First-principles data

crystal; space group; system; theory; average volume per atom [Å³/atom]; experiment
Y2Ni4Ge3P; P4mm, No. 99; -; r2SCAN meta-GGA; 15.4; -
CaIr2SiGe; I4mm, No. 107; -; HSE06 hybrid DFT; 17.2; -
infinite-layer SrCuO2; P4/mmm, No. 123; -1.2% biaxial strain in the (100) plane; r2SCAN meta-GGA; 12.9; -
KVCl6; I-4, No. 82; -; r2SCAN+rVV10; 26.5; -
Mg3In; P63/mmc, No. 194; -; r2SCAN meta-GGA; 22.2; -
Sr2NiCu; P63/mmc, No. 194; -; rev-vdW-DF2; 29.8; -
ZnSnS; Pmm2, No. 25; -; r2SCAN+rVV10; 21.7; -
TiRuTeO7; P-1, No. 2; -; r2SCAN+rVV10; 10.8; -
Li3Ho5S8; R-3m, No. 166; -; r2SCAN meta-GGA; 20.0; -
LaCuAuGe2; I-4m2, No. 119; -; HSE06 hybrid DFT; 19.6; -
Nb6CN2; P-31m; -; HSE06 hybrid DFT; 13.4; -
strontium iron tungstate; Fm-3m, No. 225; -; GGA-PBEsol; 12.3; Sr2FeWO6 (P21/c): volume = 12.57 Å³/atom (diffraction)